Calculations on V2IrC (R-3m, rhombohedral) with r²SCAN yield an absorptive part of the interband relative permittivity at 0.5 eV of 70, an absorptive part of the interband relative permittivity at 0.75 eV of 65, an absorptive part of the interband relative permittivity at 1 eV of 38, an absorptive part of the interband relative permittivity at 1.25 eV of 34, an absorptive part of the interband relative permittivity at 1.5 eV of 39 and an absorptive part of the interband relative permittivity at 2 eV of 31.
Calculations on Ru2TaSi (I4/mmm, tetragonal) with r²SCAN yield a colour parameter L* of 76, a redness (a*) of 0.00, a b* (CIELAB color) of -5 and a colour coordinate C* (CIELAB) of 5.
Calculations on Rb2ZnNiF6 (Fm-3m, cubic) with r2SCAN+U yield a magnetic moment of 0.0 μB/atom.
Calculations on Nb2MoIr3Co6 (Pmmm, orthorhombic) ((001) plane strained biaxially by +2.4%, remaining dimensions unchanged) with PBEsol yield a density of states within about 0.4 eV of the Fermi energy of 0.896 states/eV per atom, a near-E_F spin polarization of -7.19 %, a max. atomic spin moment m_s of 0.425 Bohr magnetons, a strain energy per atom of 27.68 meV per atom and a half-trace of the in-plane stress tensor (compression negative) of 13.78 GPa.
With r²SCAN, we obtain for CsHgPdF5 (Imma) a density-of-states mass of conduction electrons of 1.5 m_0, an effective density of states in the conduction band at room temperature of 4.6e+19 cm⁻³, an E_CB2 − E_CB1 of 0.07 eV, a hole mass of 1.6 m_0, a m_h* (DOS) of 3.9 m_0 and an effective density of states in the valence band at room temperature of 2e+20 cm⁻³.
With PET-OMat-S (machine-learned potential), we obtain for CoNiZn2 (P4/mmm, tetragonal) a lowest optical-branch frequency at the BZ center (negative for an imaginary mode) of 74.03 cm⁻¹.
With HSE06 with spin–orbit coupling, we obtain for holes in LaVO4 (P4/nbm) a maximum PF/τ at room temperature of 30 ×10¹⁰ W/(m K² s), a maximum PF/τ at 600 K of 49 ×10¹⁰ W/(m K² s) and a maximum PF/τ at 900 K of 55 ×10¹⁰ W/(m K² s).
With r2SCAN with HSE06 band edges, we obtain for the Al_Hf defect in Y4Hf3O12 (P-1, triclinic) (Wyckoff position 2i (0.49, 0.99, 0.75)) (remark: further charges may be stable) a ZPL position for electron capture by a center of charge 0 of 4.78 eV, a Franck–Condon shift for electron capture at charge 0 of 1.51 eV, a mean phonon energy ħω for electron capture at q = 0 of 60 meV, a lower limit of the Huang-Rhys parameter for electron capture at q = 0 of 25.0, a classical electron capture barrier for charge state 0 of 1.77 eV and a PL band maximum ħω_max for radiative capture of a CBM electron in charge state 0 of 3.27 eV.
Calculations on Cs2Na2CeSe4 (C2/m, monoclinic) with r2SCAN+rVV10 yield an effective electron mass in the b direction of 23 m_0.
Calculations on holes in trigonal GeSb2Te4 with HSE06 with spin–orbit coupling yield a maximum PF/τ at room temperature of 16 ×10¹⁰ W/(m K² s) and a maximum PF/τ at 600 K of 39 ×10¹⁰ W/(m K² s).
Calculations on (C4H6O2N2)(C2H2O4)·2H2O (P-1, triclinic) with r2SCAN+rVV10 yield a volume per atom of 9 Å^3/atom. Measurements on it find a volume of 8.99 Å³/atom (120 K, diffraction).
Calculations on V_O migration in BaNb7O9 (P4/mmm, tetragonal) (path: the easiest) with r2SCAN on a learned potential's paths yield a diffusion energy barrier of 2.40 eV.
Calculations on the V_In× defect in ZnIn2SnP4 (I-42m, tetragonal) (at the In-rich extreme) with r²SCAN (remark: ends as P on In's site beside a vacancy of P) yield a defect formation energy (no ionic relaxation) of 4.62 eV and a total magnetic moment change ΔM of 0.9 Bohr magnetons.
Calculations on GaAlSb2 (I-42d) with LDA yield a lowest optical-branch frequency at the BZ center (negative for an imaginary mode) of 57.13 cm⁻¹.
Calculations on RbAgInF6 (C2, monoclinic) with HSE06 yield a volume per atom of 20 Å^3/atom.
With r²SCAN, we obtain for Ba2Mg3In4Ga (P-4m2, tetragonal) a resistivity × MFP, worst axis of 52.8 ×10⁻¹⁶ Ω m².